First-principles data

CuZn(110)/WSe$_{2}$ monolayer junction by r2SCAN+rVV10 with HSE06 band edges (remark: this method failed a lab check: a barrier's change between two contacts, against spectra) → n-type SBH 0.642 eV, p-type SBH 1.107 eV
WP$_{2}$O$_{7}$ in Pa-3, #205 by HSE06 hybrid DFT → computed smallest valence-to-conduction band separation at the same k-point 1.63 eV
AuCs$_{2}$As in Cmcm, #63, (001) in-plane biaxial strain of +0.75% by DFT-LDA (remark: doubtful: it relaxed to a cell whose proportions differ from the given one's by over 8%) → strain energy per atom 0.654 meV atom⁻¹, mean in-plane stress (negative in compression) 0.426 GPa
SrCa4Te5 in I4/mmm, at 600 K by r2SCAN+rVV10 → phononic part of the thermal conductivity 3.7 W m⁻¹ K⁻¹, lattice thermal conductivity κ$_{l}$ in the absence of isotopic disorder 3.7 W m⁻¹ K⁻¹, lattice thermal conductivity at a grain size of 100 nm 2.4 W m⁻¹ K⁻¹, phonon thermal diffusivity D$_{ph}$ 3.0 mm²/s, isochoric heat capacity per unit volume 1.24 MJ/(m³ K), anharmonic phonon line width in % of frequency (heat-capacity-weighted average) 3.8
CoCrP$_{2}$ in P2$_{1}$/m, #11 by r2SCAN meta-GGA → net magnetization 0.00 Bohr magnetons per atom
Re$_{2}$BeO$_{8}$ in P-3m1, #164 by r2SCAN+rVV10 shifted to the HSE06 gap → long-wavelength index of refraction 2.01, clamped-ion dielectric permittivity ε(∞) 4.05, refractive index n (λ = 589 nm) 2.07, double refraction at long wavelengths 0.025, birefringence value (Δn) at λ = 589 nm 0.026, V-number 27
TaInBa$_{4}$O$_{8}$ in Cmmm, #65, holes by HSE06+SOC → Seebeck coefficient at 900 K and a carrier concentration of 1e+18 cm⁻³ 832 μV K⁻¹, Seebeck coefficient at 900 K and a carrier concentration of 1e+19 cm⁻³ 634 μV K⁻¹, Seebeck coefficient at 900 K and a carrier concentration of 1e+20 cm⁻³ 437 μV K⁻¹, Seebeck coefficient at 900 K and a carrier concentration of 1e+21 cm⁻³ 248 μV K⁻¹
TiSc$_{2}$Si in P4$_{2}$/n, #86 by r2SCAN meta-GGA → net magnetization 0.00 Bohr magnetons per atom
MgCdZn2S4 in I-42m by DFT (PBEsol) → lowest q = 0 optical phonon frequency ν$_{opt}$ (minus sign if imaginary) 73.52 cm-1, mean clamped-ion dielectric constant 5.588, Tr(κ$_{L}$)/3 at 300 K 11.43 W m⁻¹ K⁻¹, lattice thermal conductivity perpendicular to the c axis at 300 K 11.66 W m⁻¹ K⁻¹, c-axis lattice thermal conductivity at 300 K 10.97 W m⁻¹ K⁻¹, orientation-averaged phonon thermal conductivity at 300 K for isotopically pure material 11.95 W m⁻¹ K⁻¹
K(H3PO4)(H2PO4) in P21/c by r2SCAN meta-GGA → CBM effective mass 0.54 m_0
Sn$_{4}$ZnCu$_{3}$La$_{2}$ in P-4m2, #115, (001) in-plane biaxial strain of +0.75% by PET-OMat-S (machine-learned potential) → volume per atom 22.3 Å3/atom
WZnMg$_{2}$N$_{4}$ in I-42m, #121 by r2SCAN meta-GGA → volume per atom 12.6 Å3/atom
C4H4CaO6 in C2/c by r2SCAN+rVV10 → volume per atom 9.1 Å3/atom [observed: volume 9.39 Å³/atom (298 K, diffraction)]
NiHfF6 in R-3 by r2SCAN+U → Ni 3d electron count per atom (filled states) 8.1, centre of gravity of the occupied Ni 3d states with respect to the top of the valence band -1.29 eV, Hf 5d electron count per atom (filled states) 1.4, centre of gravity of the occupied Hf 5d states with respect to the top of the valence band -3.73 eV, F 2p electron count per atom (filled states) 5.6, centre of gravity of the occupied F 2p states with respect to the top of the valence band -2.83 eV
AuBiS$_{2}$ in P1, #1 by r2SCAN+rVV10 shifted to the HSE06 gap → principal index of refraction at λ = 589 nm with vibration direction 45° from c 3.72, refractive index at 589 nm in a direction 39° from the a axis 3.77, principal index of refraction at λ = 589 nm with vibration direction 49° from c 3.93
A15 SnV$_{3}$ by revPBE → spin moment of vanadium 0.00 μ_B
1T-PdSe$_{2}$ by r2SCAN+rVV10 → reflectance at a wavelength of 450 nm 70 %, reflectance at a wavelength of 550 nm 71 %, reflectance at a wavelength of 633 nm 66 %, reflectance at a wavelength of 650 nm 66 %
La$_{5}$BaP$_{6}$ in C2/m, #12 by r2SCAN+rVV10 → bare conduction-electron plasma energy E$_{p}$ 2.44 eV, lowest bare plasma energy over all polarisations 2.32 eV, lowest plasmon energy 11.35 eV, total solar absorptance of an opaque surface 69 %, visible light transmission (VLT) through a 10 nm film 55 %, bandwidth of hyperbolic dispersion 0.00 eV
InSiSe$_{3}$ in C2/m, #12 by r2SCAN+rVV10 shifted to the HSE06 gap → computed onset energy in excess of the band gap E$_{g}$ 0.45 eV, absorption threshold for vertical transitions at α = 10 μm⁻¹ 2.36 eV, direct optical absorption coefficient α at λ = 589 nm 2.9 per μm, photovoltaic efficiency limit of a 0.5 μm film from direct optical transitions 19.0 %
ordered Mg$_{0.5}$Zn$_{2.5}$Pt in Immm, #71 by r2SCAN meta-GGA → mean atoms-in-molecules (AIM) basin volume for Mg 6.3 Å³, mean atoms-in-molecules (AIM) basin volume for Pt 25.0 Å³, mean atoms-in-molecules (AIM) basin volume for Zn 14.6 Å³
Sn$_{2}$RuNiNb$_{2}$ in I-42d, #122, carbon replacing tin by HSE06 hybrid DFT → ε(+4/+3) − E$_{v}$ 0.19 eV, E$_{c}$ − ε(+4/+3) 0.38 eV
Ag$_{2}$Ba$_{8}$Ge in Cm, #8 by r2SCAN meta-GGA → formation energy per atom -0.19 eV/atom
AlNaAsH in P6$_{3}$mc, #186 by PET-MAD-S 1.6 (machine-learned potential) → stiffness matrix element C44 20.52 GPa, VRH Poisson's ratio 0.204, longitudinal sound velocity v$_{l}$ (polycrystalline) 5.091 km s⁻¹, polycrystalline transverse sound velocity 3.105 km s⁻¹, elastic-constant Debye temperature T$_{D}$ 384.8 K
SnCd$_{2}$SSe$_{2}$ in P-3m1, #164 by DFT-LDA → computed bandgap energy 0.00 eV
K$_{2}$YbMoO$_{8}$P in Ibca, #73 by r2SCAN meta-GGA → mean atoms-in-molecules (AIM) basin volume for K 20.2 Å³, mean atoms-in-molecules (AIM) basin volume for Yb 11.7 Å³, mean atoms-in-molecules (AIM) basin volume for Mo 11.4 Å³, mean atoms-in-molecules (AIM) basin volume for P 2.7 Å³, mean atoms-in-molecules (AIM) basin volume for O 16.7 Å³
Ga$_{2}$Au$_{9}$Sr$_{3}$ in Immm, #71 by r2SCAN meta-GGA → 400–700 nm absorption cross section per volume of a sphere in water in the small-particle limit 26 μm²/μm³, 700–1350 nm absorption cross section per volume of a sphere in water in the small-particle limit 4.5 μm²/μm³
NiZnSrF$_{6}$ in P-31c, #163 by r2SCAN+U → one-dimensional r.m.s. amplitude of vibration of strontium atoms at 298 K 0.097 Å, one-dimensional r.m.s. amplitude of vibration of zinc atoms at 298 K 0.098 Å, one-dimensional r.m.s. amplitude of vibration of nickel atoms at 298 K 0.093 Å, one-dimensional r.m.s. amplitude of vibration of fluorine atoms at 298 K 0.127 Å
ZnTbCsSe$_{3}$ in Cmcm, #63, cesium-on-terbium antisite defect, optimal growth conditions for forming the defect by r2SCAN+rVV10 with HSE06 band edges (remark: further charges may be stable) → E$_{form}$ at the VBM (q = 0) 2.90 eV, E$_{form}$ at the VBM (q = -1) 3.62 eV, E$_{form}$ at the VBM (q = -2) 4.83 eV
La2PdAu3Sn2 in P3m1 by r2SCAN meta-GGA → real part of the dielectric function at 633 nm 0.54, imaginary dielectric function ε$_{2}$(633 nm) 13
Sn$_{7}$Gd$_{3}$ in Cmmm, #65 by r2SCAN meta-GGA → size of the spin moment per gadolinium atom with spin-orbit interaction included 7.13 μ_B
Sn$_{3}$Ba$_{5}$ in I4/mcm, #140, (001) face by r2SCAN meta-GGA → work function 3.16 eV
Ni$_{2}$Li$_{2}$C in P4/mmm, #123 by r2SCAN+rVV10 → largest atom-resolved magnetic moment 0.35 μ_B, saturation magnetic polarisation J$_{s}$ 0.17 T, abs((N_↑ − N_↓)/(N_↑ + N_↓)) at E$_{F}$ 8 %, energy gain of the FM state over the most stable alternative spin configuration 9 meV per magnetic atom